Formula & Space group & Case & Functional & Result & observed \\
\hline
SrMnSb2 & P4/nmm & +0.75% biaxial strain in the (001) plane & LDA & largest spin moment on one atom 3.562 μB & unstrained SrMnSb2 (orthorhombic Pnma): ordered moment 4 μB (single crystal, for Mn, 80 K, single-crystal neutron diffraction) \\
Ga2S3 & Cm & p-type transport & r²SCAN with spin–orbit coupling & Seebeck coefficient at 900 K (doping 1e+18 per cm³) 734 μV/K; Seebeck coefficient at 900 K (doping 1e+19 per cm³) 535 μV/K; Seebeck coefficient at 900 K (doping 1e+20 per cm³) 337 μV/K; Seebeck coefficient at 900 K (doping 1e+21 per cm³) 143 μV/K & - \\
Al7Cu2EuY2 & R-3m & - & r2SCAN & mean Bader charge (Eu) 1.25 e; mean Bader charge (Y) 1.41 e; mean Bader charge (Cu) -1.61 e; mean Bader charge (Al) -0.12 e & - \\
Fe9Ga7O24 & P1 & - & r2SCAN & largest atomic moment 3.81 μB; magnetisation 0.14 T; lead of parallel spins over the best other order -249 meV per magnetic atom & - \\
AuCuSe4Tl2 & I-4 & - & r²SCAN+rVV10 & interband ε2 (3 eV) 4.5; interband ε2 (5 eV) 6.7 & - \\
AlHg2Sr2Zn & P-6m2 & - & r2SCAN & formation energy -0.4 eV per atom & - \\
Nb5Mo & Cmmm & -3.6% uniaxial strain along [010] & PBEsol & volume 17 Å³ per atom & - \\
ordered Rb0.6Na0.4I & Immm & - & PET-OMat-S (machine-learned potential) & formation energy -1.5 eV per atom & - \\
Al3B2As5 & Imm2 & +3% biaxial strain in the (100) plane & PBEsol & lowest optical phonon at the zone centre (negative if imaginary) 74.98 cm⁻¹ & - \\
CrIr3 & Pm-3m & - & WC & magnetic moment 0.3 μB per atom & - \\
Cs6BaF8 & Fm-3m & - & r2SCAN & calculated least direct gap 5.97 eV & - \\
CaMn2Cm2Ti2O12 & P1 & - & r²SCAN+U & electron mass (along c) 0.42 m_e; electron mass (at 9° from [110]) 4.5 m_e; electron mass (at 9° from [1−10]) 9.7 m_e & - \\
NiAs-type MnSe & P63/mmc & - & r2SCAN & electron effective mass 0.90 electron masses & - \\
Tl9CmTe6 & I4/m & - & r²SCAN+rVV10 & volume 33 Å³ per atom & - \\
CuMg2Zn3 (20-23) & P63/mmc & - & r2SCAN & surface energy 1.2 J/m² & - \\
Cl2Sr2Te & P-3m1 & - & PBEsol & lowest optical phonon at the zone centre (negative if imaginary) 80.90 cm⁻¹; mean electronic relative permittivity 4.195; mean lattice thermal conductivity at 300 K 2.511 W/(m K); lattice thermal conductivity across the c axis at 300 K 2.461 W/(m K); lattice thermal conductivity along the c axis at 300 K 2.610 W/(m K); mean lattice thermal conductivity at 300 K with a single isotope of each element 2.528 W/(m K) & - \\